DFT results

[r2SCAN+U] SrCoF6 (space group C2/m, #12): nearest neighbours (Co–F) = 1.78 Å, nearest neighbours (Sr–F) = 2.65 Å
[r2SCAN+rVV10] α-palladium(II) chloride (space group Pnnm, #58): computed least direct gap = 1.44 eV
[HSE06] calcium manganite (space group Cmcm, #63): computed band gap = 2.73 eV [experiment: CaMnO3 (Pnma): optical gap = 1.55 eV (at room temperature, from the onset of optical conductivity)]
[r2SCAN] Cu4TaW3O16 (space group P1, #1), neutral O-site vacancy: change of the net moment by a vacancy = -2.2 μB
[r2SCAN] Cu2AgGa8 (space group C2/m, #12): resistivity times mean free path along worst axis = 13.3 ×10⁻¹⁶ Ω m²
[r2SCAN] Ca2InRuO6 (space group C2/m, #12): field gradient Vzz (Ca) = -2.77 ×10²¹ V/m², field gradient's asymmetry (Ca) = 0.56, quadrupole coupling size (Ca) = 2.73 MHz, highest NQR line (Ca) = 0.566 MHz, field gradient Vzz (In) = -2.65 ×10²¹ V/m², field gradient's asymmetry (In) = 0.83
[r2SCAN] YTiSbO6 (space group P312): vibrational free energy (50 K) = 70 meV/atom, vibrational free energy (100 K) = 69 meV/atom, vibrational free energy (200 K) = 61 meV/atom, vibrational free energy (298 K) = 46 meV/atom, vibrational free energy (600 K) = -34 meV/atom, vibrational free energy (1000 K) = -196 meV/atom
[r2SCAN] VRhPt2 (space group P4/mmm, #123): resistivity times mean free path along worst axis = 8.41 ×10⁻¹⁶ Ω m², spin polarisation of current = 38 %
[r2SCAN] BaZn3 (space group R-3m, #166): formation energy = -0.23 eV/atom
[r2SCAN+rVV10] orthorhombic GeS (100)/hexagonal Al5C3N (0001) interface: work of separation = 0.50 J/m², shortest distance across = 2.80 Å, interface dipole = 0.12 eV
[r2SCAN] VMn2C (space group Pnma), (120) surface: surface energy = 2.45 J/m2
[r2SCAN+rVV10 with HSE06 band edges] NaCl-type barium sulfide, H interstitial defect, in the growth environment that most promotes this defect: formation energy with Fermi level at valence band top (charge +1) = -0.23 eV, formation energy with Fermi level at valence band top (charge -1) = 3.93 eV
[r2SCAN] PdCu/β-Ga2O3 (001) Schottky contact: interface energy = 1.85 J/m²
[HSE06 with spin-orbit coupling where it matters, at 300 K] LaZnSbO (space group P4/nmm, #129), carriers: both: density-of-states mass of the electrons in HSE06 = 0.28 mₑ, density-of-states mass of the holes in HSE06 = 0.42 mₑ
[r2SCAN] EuRuRhGe2 (space group I-4m2): interband ε2 (3 eV) = 9.9, interband ε2 (5 eV) = 7.2
[r2SCAN] ordered Ba0.2Ca0.8Zn (space group P4/mmm, #123): states at the Fermi level per eV per atom of its element (Ba 5d) = 0.86, states at the Fermi level per eV per atom of its element (Ca 3d) = 0.60, states at the Fermi level per eV per atom of its element (Zn 3d) = 0.005
[HSE06+BSE] cubic double perovskite strontium aluminum niobate, under biaxial strain of +1.5% in the (111) plane: binding energy of the lowest direct exciton = 0.694 eV, refractive index at 589 nm with excitons = 2.189
[r2SCAN+U] quadruple perovskite SrCu3Fe4O12 (space group Im-3) (remark: metallic, and in good metals electrons carry most of the heat): bulk over shear modulus = 2.05, longitudinal sound speed = 7.57 km/s, transverse sound speed = 4.12 km/s, mean sound speed = 4.59 km/s, Debye temperature = 633 K, minimum lattice thermal conductivity = 1.9 W/(m K)
[r2SCAN] Ni4RhGa5 (space group P4/mmm): field gradient Vzz (Rh) = 3.51 ×10²¹ V/m², field gradient's asymmetry (Rh) = 0.00
[r2SCAN] Ir2PtZn8 (space group Cmmm, #65): nearest neighbours (Ir–Zn) = 2.45 Å, nearest neighbours (Pt–Zn) = 2.51 Å, nearest neighbours (Zn–Zn) = 2.59 Å
[r2SCAN+rVV10] Li2AmBr6 (space group P-31m, #162): electron mass (in the ab plane) = 7.6 m_e, electron mass (along c) = 4.2 m_e
[r2SCAN] BaPt(BO3)2 (space group R-3, #148): field gradient Vzz (Ba) = -17.8 ×10²¹ V/m², field gradient's asymmetry (Ba) = 0.00, quadrupole coupling size (Ba) = 102 MHz, highest NQR line (Ba) = 50.8 MHz, field gradient Vzz (B) = 2.73 ×10²¹ V/m², field gradient's asymmetry (B) = 0.00
[r2SCAN] GaBP2 (space group P3m1, #156): computed smallest direct gap = 0.773 eV
[r2SCAN shifted to the HSE06 gap] Sc2Si9B36C (space group Cm, #8): computed onset above band gap = 0.27 eV, onset of direct absorption at 10 per μm = 2.34 eV, direct absorption at 589 nm = 6.6 per μm, efficiency of an ideal solar cell 0.5 μm thick by direct absorption = 22.4 %